Sc3B5N8 in P3m1, trigonal by r²SCAN+D3(BJ)-ATM+SOC -> mean density of states in a window of roughly ±0.4 eV centred on E_F 0.252 states/eV per atom
MgAu2Ga in Fm-3m, cubic by PBE -> mean atomic volume 17.7 Å³ per atom; vs measured: MgAu2Ga (P63/mmc): volume = 17.91 Å³/atom (297 K, diffraction)
In2Te in P4/nmm, tetragonal by PBEsol -> net magnetization 0.00 μB per atom
Pd3As in I-4, +1% biaxial strain in the (001) plane by PET-MAD-S 1.6 (machine-learned potential) -> energy relative to the unstrained structure 0.977 meV atom⁻¹, avg. in-plane stress (+ = tension) 1.011 GPa
PbThF6 in P-6m2, hexagonal by r²SCAN+rVV10 -> mass density 8.21 g cm⁻³, energy relative to competing phases 36 meV atom⁻¹, cohesive energy per atom 5.58 eV atom⁻¹
CsLuS2 in R-3m by DD-r²SCANH with spin-orbit coupling -> smallest vertical gap relative to the band gap E_g, both from DD-r2SCANH 0.79 eV
TaGeSi in I4mm by PBEsol -> mean density of states in a window of roughly ±0.2 eV centred on E_F 0.274 states/eV per atom, Fermi-surface average of v_F 7.747 10⁵ m/s, directionally averaged bare plasma frequency 5.673 eV, Drude ħω_p (ab-plane component) 6.039 eV, Drude plasma energy ħω_p along the c axis 4.859 eV, mean ρ_0 × λ over crystal directions 13.08 10⁻¹⁶ Ω m²
Cs4TiSe4 in P42/nmc by PBE -> mass density 3.84 g cm⁻³, energy relative to competing phases -65 meV atom⁻¹, cohesive energy per atom 3.36 eV atom⁻¹